How well do first-principles methods describe Fe3Al (Fm-3m)?

### Thermal expansion at 300 K
| source | value | notes |
|---|---|---|
| r²SCAN, quasi-harmonic to first order | 12.43 10⁻⁶/K | calculated |
| r²SCAN | 13.2 10⁻⁶/K | calculated |
| lab | 11.5 10⁻⁶/K | DO3, nominal Fe3Al, alloy listed with about 2.5 wt% Cr and 1 wt% Nb |
| lab | 12.5 10⁻⁶/K | - |
| lab | 19 10⁻⁶/K | DO3 |

### C12
| source | value | notes |
|---|---|---|
| PBEsol | 169 GPa | calculated |
| LDA | 184.4 GPa | calculated |
| AM05 | 168 GPa | calculated |
| revPBE | 148 GPa | calculated |
| rev-vdW-DF2 | 164 GPa | calculated |
| optB86b-vdW | 165 GPa | calculated |
| MS2 | 139 GPa | calculated |
| vdW-DF3-opt2 | 165 GPa | calculated |
| rVV10 | 159 GPa | calculated |
| vdW-DF-cx | 168 GPa | calculated |
| optB88-vdW | 162 GPa | calculated |
| PBE+D3 | 167 GPa | calculated |
| PBE | 159.8 GPa | calculated |
| PET-OMat-S (machine-learned potential) | 124.7 GPa | calculated |
| lab | 131 GPa | sound velocities |
| lab | 130.61 GPa | DO3 |

### Resistivity at 300 K
| source | value | notes |
|---|---|---|
| phonons alone in PBEsol, with the spins held in order, at 300 K | 15.96 μΩ cm | calculated |
| PBEsol | 16 μΩ cm | calculated |
| lab | 80 μΩ cm | - |

### Band gap
| source | value | notes |
|---|---|---|
| HSE06 | 0.00 eV | calculated |
| optB88-vdW | 0.00 eV | calculated |
| LDA | 0.00 eV | calculated |
| r²SCAN | 0.00 eV | calculated |
| LDA+SOC | 0.00 eV | calculated |
| RPBE | 0.00 eV | calculated |
| LAK | 0.00 eV | calculated |
| TPSS | 0.00 eV | calculated |
| TM | 0.00 eV | calculated |
| TASK | 0.00 eV | calculated |
| MVS | 0.00 eV | calculated |
| PBEsol | 0.00 eV | calculated |
| PBE | 0.00 eV | calculated |
| HSEsol | 0.00 eV | calculated |
| lab | 0 eV | metallic, no gap |

### Lattice constant a
| source | value | notes |
|---|---|---|
| HSE06 | 5.903 Å | calculated |
| PBEsol | 5.662 Å | calculated |
| PBE0 | 5.908 Å | calculated |
| r²SCANh | 5.832 Å | calculated |
| PBE | 5.74 Å | calculated |
| LDA | 5.541 Å | calculated |
| B3LYP | 5.901 Å | calculated |
| PBE+D3 | 5.683 Å | calculated |
| LAK | 5.914 Å | calculated |
| r²SCAN+D3 | 5.756 Å | calculated |
| r²SCAN | 5.786 Å | calculated |
| OFR2 | 5.687 Å | calculated |
| r²SCAN+rVV10 | 5.767 Å | calculated |
| HSEsol | 5.82 Å | calculated |
| lab | 5.78 Å | DO3, given for 25-35 at.% Al |
| lab | 5.791 Å | D0_3 |
| lab | 5.792 Å | BiF3 type (D03) |

### Young's modulus
| source | value | notes |
|---|---|---|
| optB88-vdW | 191 GPa | calculated |
| AM05 | 240 GPa | calculated |
| MS2 | 284 GPa | calculated |
| PBE+D3 | 221 GPa | calculated |
| vdW-DF3-opt2 | 213 GPa | calculated |
| PBE | 169.5 GPa | calculated |
| optB86b-vdW | 210 GPa | calculated |
| rev-vdW-DF2 | 209 GPa | calculated |
| rVV10 | 199 GPa | calculated |
| PBEsol | 231 GPa | calculated |
| PET-OMat-S (machine-learned potential) | 128.9 GPa | calculated |
| revPBE+D3 | 228 GPa | calculated |
| vdW-DF-cx | 222 GPa | calculated |
| LDA | 225.3 GPa | calculated |
| lab | 141 GPa | - |